Computed values

- KSmGeSe4 (P21): HSE06 (remark: 4f levels left out) theoretical lowest direct bandgap 2.58 eV [measured: band gap = 2.2 eV]
- Rb₂K₄CdP₂Te (R3̄m): HSE06 theoretical lowest direct bandgap 1.70 eV, bandgap calculated with spin–orbit coupling (SOC) 1.63 eV
- K2S2O8 (P-1): r2SCAN theoretical lowest direct bandgap 4.65 eV
- Cs2Sb (Pnma), on the r2SCAN+rVV10 structure: HISS theoretical lowest direct bandgap 1.10 eV
- Cd2ZnSe3 (Imm2): GW (G0W0@r2SCAN) theoretical lowest direct bandgap 1.91 eV, quasi-particle pole strength at the valence band top 0.78, Z_CBM 0.81, bandgap calculated with spin–orbit coupling (SOC) 1.82 eV, theoretical direct band gap with SOC 1.82 eV [measured: Cd2ZnSe3 (alloy, P63mc): band gap = 1.99 eV (295 K, photoluminescence)]
- AgHg₂InTe₄ (I4̄2m): HSE06 theoretical lowest direct bandgap 0.47 eV, bandgap calculated with spin–orbit coupling (SOC) 0.19 eV
- Na₃Ho₂BiO₆ (C2/m): HSE06 (remark: 4f levels left out) theoretical lowest direct bandgap 4.46 eV
- NaClF4 (I-4m2): r2SCAN theoretical lowest direct bandgap 4.13 eV
- Lu₂Te₄O₁₁ (C2/c): HSE06 theoretical lowest direct bandgap 4.69 eV, bandgap calculated with spin–orbit coupling (SOC) 4.58 eV, theoretical direct band gap with SOC 4.65 eV
- CsTlSnBr₆ (P312): HSE06 theoretical lowest direct bandgap 2.75 eV, bandgap calculated with spin–orbit coupling (SOC) 2.51 eV, theoretical direct band gap with SOC 2.69 eV
- germanium oxide (GeO₂) (I4̄m2): HSE06 theoretical lowest direct bandgap 5.74 eV, bandgap calculated with spin–orbit coupling (SOC) 5.74 eV [measured: GeO2 (rutile, P42/mnm): band gap = 4.68 eV (10 K, optical absorption), optical gap = 5.35 eV (direct-allowed transition)]
- cubic PbZrO3 (Pm-3m): B3LYP theoretical lowest direct bandgap 3.93 eV, mass density 7.84 g/cm³, energy relative to the most stable decomposition products 106 meV/atom [measured: density = 7.9826 g/cm³ (cubic perovskite, 520 K, X-ray density from lattice constant)]
- Ag₂ZnMnO₄ (P2/m): HSE06 theoretical lowest direct bandgap 1.97 eV
- RbBiOsO₆ (P312): HSE06 theoretical lowest direct bandgap 1.36 eV, bandgap calculated with spin–orbit coupling (SOC) 0.96 eV, theoretical direct band gap with SOC 1.16 eV
- BaPdF₄ (Fddd): HSE06 theoretical lowest direct bandgap 3.63 eV, bandgap calculated with spin–orbit coupling (SOC) 3.46 eV
- KFePt₃O₈ (Cm): r2SCAN theoretical lowest direct bandgap 1.34 eV, bandgap calculated with spin–orbit coupling (SOC) 1.29 eV
- rubidium cyanate (RbOCN) (Pbcm): HSE06 theoretical lowest direct bandgap 6.28 eV